| Formula | Symmetry | Case | Functional | Average volume per atom [Å³/atom] | experiment |
|---|---|---|---|---|---|
| Lu<sub>2</sub>SSe<sub>2</sub> | Immm | uniaxial [001] strain of -1% | r²SCAN | 25.8 | - |
| V2RhPd5 | Pbam | - | r²SCAN | 14.4 | - |
| BiMgPaO<sub>6</sub> | P312 | - | r²SCAN | 13.1 | - |
| FeOTe | Pmma | - | r2SCAN+rVV10 | 16.7 | - |
| Ir<sub>2</sub>ZnIn<sub>4</sub> | R-3m | - | r²SCAN | 21.7 | - |
| Ga<sub>4</sub>SiO<sub>8</sub> | C2/m | - | r²SCAN | 10.5 | - |
| ordered MgSe<sub>0.5</sub>Te<sub>0.5</sub> | P3m1 | - | rMS-RPBEl | 31.0 | - |
| Pd<sub>5</sub>Tl<sub>3</sub> | P-3m1 | - | r²SCAN | 17.8 | - |
| Zn2Cd3SSe4 | Imm2 | - | HSE06 | 25.8 | - |
| La<sub>3</sub>NiGa<sub>2</sub> | Pnma | - | r²SCAN | 26.6 | - |
| WN<sub>2</sub>H | P3m1 | - | rev-vdW-DF2 | 9.9 | - |
| AuBeAl | F-43m | - | r²SCAN | 16.1 | - |
| monoclinic Al2SnOCl6 | P21/c | - | r2SCAN+rVV10 | 25.9 | volume 27.21 Å³/atom (diffraction) |
| Zr2Sn | Cmmm | - | SG4 | 21.6 | - |
| Sc<sub>4</sub>YAl<sub>3</sub>N<sub>8</sub> | R3m | - | PET-MAD-S 1.6 (machine-learned potential) | 10.5 | - |
| Au<sub>2</sub>TiIn | Fm-3m | - | r²SCAN | 18.1 | volume 17.38 Å³/atom (diffraction) |
| Ti<sub>2</sub>S | P6<sub>3</sub>/mmc | - | GFN1-xTB (tight binding) | 16.8 | Ti2S (Pnnm): volume 14.72 Å³/atom (diffraction) |
| Ca2Ga4SnGe | Cmmm | - | r²SCAN | 21.1 | - |
| NaPd<sub>3</sub>InSn | P3m1 | - | r²SCAN | 20.4 | - |
| HgGeS | P21/m | - | r2SCAN+rVV10 | 24.3 | - |
| C<sub>10</sub>H<sub>8</sub>N<sub>12</sub>O<sub>2</sub>Zn<sub>2</sub> | C2/c | - | r2SCAN+rVV10 | 10.0 | - |
| siderite (FeCO<sub>3</sub>) | - | - | r2SCANh | 9.6 | volume 9.76 Å³/atom (diffraction) |
| ζ-Nb<sub>2</sub>O<sub>5</sub> | - | - | r2SCAN+rVV10 | 11.9 | volume 11.91 Å³/atom (diffraction) |
| Ba<sub>3</sub>Rh<sub>4</sub>Ge<sub>16</sub> | I4/mmm | - | r²SCAN | 20.8 | volume 20.64 Å³/atom (293 K, diffraction) |